Simulation summary

Formula	Symmetry	Case	experimental value	Functional	Remark	Result
Ni2Mo3O8	P63mc	+2% biaxial strain in the (0001) plane	unstrained Ni2Mo3O8 (hexagonal, polar honeycomb M2Mo3O8 type, P63mc): ordered moment = 1.1 μB (single crystal, for Ni, 2 K, single-crystal neutron diffraction)	MS-PBEl	doubtful: a label or description may not fit the structure that was computed	near-Fermi-level density of states (DOS, window half-width ≈ 0.4 eV) 0.298 states/eV per atom; spin polarization around the Fermi energy -53.14 %; max. atomic spin moment m_s 1.645 μ_B
ZrAgRbTe3	#11	-	-	r2SCAN+rVV10	-	V_zz at the Zr nucleus -4.50 ×10²¹ V/m²; EFG asymmetry (Zr) 0.16; abs(C_Q) for Zr 19.2 MHz; maximum zirconium nuclear quadrupole resonance (NQR) frequency 5.72 MHz
rhombohedral Sb(0001)/SiO2(101) [P41212] interface	-	-	-	r2SCAN+rVV10	-	minimum interfacial distance 1.98 Å; interface dipole Δ -2.89 eV
Cs2Al2O(PO4)2	P-1	-	-	r2SCAN	-	largest ω_LO among the polar modes 1239 1/cm
FrZnSbTe3	Cmcm	-	-	r2SCAN+rVV10	-	volume 36.0 Å^3/atom
C13H12HgN8	#2	-	-	r2SCAN+rVV10	-	average atomic basin volume of mercury from Bader analysis 20.1 Å3; average atomic basin volume of carbon from Bader analysis 10.0 Å3; average atomic basin volume of nitrogen from Bader analysis 14.2 Å3; average atomic basin volume of hydrogen from Bader analysis 6.4 Å3
PtCdSbO6	#163	-	-	r2SCAN	-	V_zz at the O nucleus -10.6 ×10²¹ V/m²; EFG asymmetry (O) 0.66; abs(C_Q) for O 6.57 MHz; maximum oxygen nuclear quadrupole resonance (NQR) frequency 1.84 MHz
ZnO	P63mc	Ag migration by the interstitial mechanism, wurtzite, charge +1	-	HSE06	-	migration energy barrier E_m parallel to the (0 0 1) plane 0.41 eV